Computed values

## triclinic BaBr4 (space group P-1)
HSE06 results
calculated direct gap E_g^dir: 3.02 eV

## orthorhombic zinc metatitanate (space group Cmc21), (010) face, 20.5 Å film
r2SCAN+rVV10 results
surface energy: 0.83 J m-2

## monoclinic Rb2Ag2PdCl6 (space group C2/m)
r2SCAN+rVV10 results
energy above the convex hull: 30 meV/atom
E_coh: 3.12 eV atom⁻¹
density: 4.06 g/cm³

## orthorhombic K3Na2SnP3 (space group Cmce), native P interstitial (P(i))
r2SCAN+rVV10 with HSE06 band edges results
remark: further charges may be stable
number of unpaired spins in charge state +2: 1
number of unpaired spins in charge state +1: 0.00
number of unpaired spins in charge state 0: 1
number of unpaired spins in charge state -1: 0.00

## triclinic C11H16N2O5S (space group P-1)
r2SCAN+rVV10 results
energy above the convex hull: 276 meV/atom
E_coh: 4.54 eV atom⁻¹
density: 1.52 g/cm³

## cubic CmAg5 (space group F-43m)
r2SCAN results
average volume per atom: 19.8 Å³ per atom

## Ta2NiRuSn2 (space group I-42d), holes
r2SCAN + SOC results
remark: The undoped crystal's own electrons and holes change the coefficient by 10 μV/K or more up to 10¹⁹ per cm³ at 600 K and up to 10²⁰ at 900 K, and the second set's often at heavier doping and lower temperature too. Those values, of which some even have their sign reversed, hang on the gap, and on giving electrons and holes the same relaxation time. HSE06 gives these bands a gap of 0.64 eV
Seebeck coefficient S at T = 600 K and doping concentration 1e+18 cm⁻³: 157 μV/K
Seebeck coefficient S at T = 600 K and doping concentration 1e+19 cm⁻³: 350 μV/K
Seebeck coefficient S at T = 600 K and doping concentration 1e+20 cm⁻³: 202 μV/K
Seebeck coefficient S at T = 600 K and doping concentration 1e+21 cm⁻³: 137 μV/K

## tenorite (cupric oxide)
r2SCAN+U results
average volume per atom: 10.6 Å³ per atom
lab value: volume = 9.85 Å³/atom (diffraction)

## monoclinic AgFe(SO4)2 (space group C2/m), (101) face, O-terminated, with O and 2 O beneath, from the bulk band edges
r2SCAN+U results
surface ionization potential: 7.39 eV

## Sc4Ti3O12 (space group P-1)
TASK results
excess of the minimum direct energy gap over E_g (DFT, TASK functional): 0.00 eV

## Pd2BiSb (space group Pbcm)
r2SCAN results
Drude plasma frequency: 5.50 eV
Fermi-surface rms average of v_F: 7.53 ×10⁵ m/s
bulk resistivity × electron mean free path: 12.9 ×10⁻¹⁶ Ω m²
plasma frequency along the direction where it is lowest: 5.34 eV
plasma frequency along the direction where it is highest: 5.66 eV
ρ_0λ along the best axis: 12.4 ×10⁻¹⁶ Ω m²

## rhombohedral Ga2B2P3Sb (space group R3m)
PET-OMAD-S (machine-learned potential) results
incompressibility: 97 GPa